Simulation summary

Task: estimate the r2SCAN result for CFeNiY2 (P4/mmm).
Answer: magnetic moment 0.00 μB per atom

Task: estimate the r²SCAN+rVV10 result for Ba7NP3 (Cmcm).
Answer: magnetic moment 0.18 μB per atom

Q: What does r²SCAN+rVV10 give for Ag2Cl6Ir (R-3)?
A: The magnetic moment is 0.11 μB per atom.

Task: estimate the r2SCAN result for Sc3O4Cl (Cmcm).
Answer: magnetic moment 0.00 μB per atom

Task: estimate the HSE06 result for ThGeO4 (I41/a).
Answer: magnetic moment 0.00 μB per atom

Task: estimate the r²SCAN+U result for Li2NiO4Rh (P2/m).
Answer: magnetic moment 0.12 μB per atom

Q: What does r2SCAN give for Pt4Si (P4/nmm)?
A: The magnetic moment is 0.00 μB per atom.

Task: estimate the PBEsol result for NiPt7 (Fm-3m) (+2% biaxial strain in the (001) plane, other dimensions held) (remark: doubtful).
Answer: magnetic moment 0.25 μB per atom

Q: What does GAM give for PdCo2B (Cmcm)?
A: The magnetic moment is 0.73 μB per atom.

Q: What does r²SCAN+U give for CeBi2O4Te (P4/mmm)?
A: The magnetic moment is 0.01 μB per atom.

Task: estimate the PBEsol result for HfMoNbS6 (R3) (remark: not the ground state).
Answer: magnetic moment 0.18 μB per atom

Task: estimate the r2SCAN result for Fe8Co7Ni (P4/mmm).
Answer: magnetic moment 2.35 μB per atom

Task: estimate the r2SCAN result for KMgPO4·H2O (Pmn2_1).
Answer: magnetic moment 0.00 μB per atom

Task: estimate the PBEsol result for Mg3Co2Ga (P4/mmm).
Answer: magnetic moment 0.15 μB per atom

As measured, AlCoMn2 (F-43m) has a net moment of 0.482 μB/atom (on a polycrystal).
Q: What does r²SCAN+rVV10 give for AlCoMn2 (F-43m) (+1.5% biaxial strain in the (110) plane) (remark: doubtful: the run may have ended in a false, metastable or unconverged electronic or spin state)?
A: The magnetic moment is 2.00 μB per atom.

Q: What does r2SCAN give for Ir2NiRh6 (P-1)?
A: The magnetic moment is 0.27 μB per atom.